{"compound": "SrCu5", "space_group": "F-43m, no. 216", "method": "r2SCAN meta-GGA", "volume [Å³ per atom]": 15.3, "expt.": "SrCu5 (P6/mmm): volume = 16.21 Å³/atom (diffraction)"}